First-principles data

Crystal  Symmetry  System  Theory  Remark  Result  measured
amorphous silicon germanium aluminum oxide (Si0.78Ge0.12Al0.1O1.95)  -  -  r2SCAN+rVV10  a learned potential made the glass  harmonic heat capacity (100 K) 0.254 J/(g K); harmonic heat capacity (150 K) 0.394 J/(g K); harmonic heat capacity (200 K) 0.511 J/(g K); harmonic heat capacity (250 K) 0.609 J/(g K); harmonic heat capacity (300 K) 0.691 J/(g K); harmonic heat capacity (400 K) 0.816 J/(g K)  -
AgHg2BSe2S2  Pmn21  -  PET-MAD-S 1.6 (machine-learned potential)  -  highest zone-centre vibration of the computed cell 617.7 cm⁻¹; energy of mixing from AgHg2BS4 and AgHg2BSe4 in the Pmn21 structure -6.458 meV/atom  -
InAlPSb  P2221  -  MACE-MPA-0 (machine-learned potential)  -  lowest optical phonon at the zone centre (negative if imaginary) 49.74 cm⁻¹  -
CsInTe2  C2/c  -  r2SCAN+rVV10  -  bulk modulus 19 GPa  -
MgFeP  Pnma  -  r2SCAN  -  field gradient Vzz (P) 0.81 ×10²¹ V/m²; field gradient's asymmetry (P) 0.18  -
Pd2AgAu  R3m  -  r2SCAN  -  spin polarisation of the current, negative for the minority spin 0.00 %; lowest plasma frequency of any direction 4.62 eV; highest plasma frequency of any direction 5.85 eV; resistivity times mean free path 9.8 10⁻¹⁶ Ω m²; resistivity times mean free path, along the best axis 8.0 10⁻¹⁶ Ω m²; resistivity times mean free path, along the worst axis 18.2 10⁻¹⁶ Ω m²  -
GaCrWO6  P42nm  T = 300 K  r2SCAN+U  -  median free path (heat carriers) 71 nm; median speed (heat carriers) 3.7 km/s; median lifetime (heat carriers) 19 ps  -
Ca3Mg5Si8O24  P1  -  HSE06  -  calculated band gap 6.77 eV  -
Sr2MgMoO6  Fm-3m  -  r2SCAN  -  calculated band gap 2.42 eV  Sr2MgMoO6 (I4/m): band gap 2.7 eV (powder, diffuse reflectance)
LiBa3Os2O9  P63/mmc  -  r2SCAN  -  shear modulus 37.4 GPa; Young's modulus 98.9 GPa; Poisson ratio 0.32; density 7.60 g/cm³; hydrostatic bulk modulus 93.6 GPa; universal anisotropy index 0.50  -
SrSeO3  P21/m  -  HSE06  -  net moment 0.00 μB per atom  -
CrV3O9  C2/c  -  r2SCAN+U  -  Neel temperature 6.5 K; mean field temperature 9.0 K; Curie Weiss temperature -11 K; magnon bandwidth 1.9 meV; fastest magnon speed 1.0 km/s; slowest magnon speed 0.60 km/s  -
In2Ga4Sn3  C2/m  -  r2SCAN  -  plasma frequency 7.60 eV; rms Fermi velocity 10.9 ×10⁵ m/s; resistivity times mean free path 9.83 ×10⁻¹⁶ Ω m²; lowest plasma frequency 6.60 eV; highest plasma frequency 8.55 eV; resistivity times mean free path along best axis 8.08 ×10⁻¹⁶ Ω m²  -
TmRhSn  P-62m  -  r2SCAN  -  states at the Fermi level 0.53 per eV per atom  -
Y2B5  P21/c  neutral missing B atom, lattice site 4e, (x, y, z) = (0.31, 0.5, 0.96), at the B-rich chemical potential  r2SCAN  -  unrelaxed formation energy 3.07 eV  -
Ti4MoRu3  P4/mmm  -  r2SCAN  -  lattice constant a 3.078 Å; lattice constant c 12.48 Å; density 8.293 g/cm³; mean distance to the nearest neighbour 2.668 Å  -